Computed values

crystal & symmetry & case & measured & method & remark & result \\
\hline
CaIn$_2$O$_4$ & Pnma, #62 & at 300 K & - & DFT-r2SCAN & - & median speed of heat-carrying phonons along the lowest-κ direction 2.2 km/s; median τ$_{ph}$ (heat carriers, lowest-κ direction) 6.4 ps \\
Co$_2$MnSn & Fm$\bar{3}$m, #225 & - & formation enthalpy = -62.41 kJ/mol (powder, 298 K, high-temperature direct synthesis calorimetry) & DFT-r2SCAN & - & enthalpy of formation -0.13 eV/atom \\
Al$_8$C$_3$N$_4$ & R$\bar{3}$m, #166 & p-type conduction & - & r2SCAN+SOC & The undoped crystal's own electrons and holes change the coefficient by 10 μV/K or more up to 10²¹ per cm³ at 300 K, up to 10²¹ at 600 K and up to 10²¹ at 900 K, and the second set's often at heavier doping and lower temperature too. Those values, of which some even have their sign reversed, hang on the overlap, and on giving electrons and holes the same relaxation time. r2SCAN can close a real gap. HSE06 gives these bands no gap & 300 K Seebeck coefficient when doped to 1e+18 carriers per cubic centimeter 0 μV/K; 300 K Seebeck coefficient when doped to 1e+19 carriers per cubic centimeter 0 μV/K; 300 K Seebeck coefficient when doped to 1e+20 carriers per cubic centimeter 0 μV/K; 300 K Seebeck coefficient when doped to 1e+21 carriers per cubic centimeter -1 μV/K \\
KCdBr2Cl & P21/m & - & - & r2SCAN+rVV10 & - & calculated electronic band gap 3.58 eV \\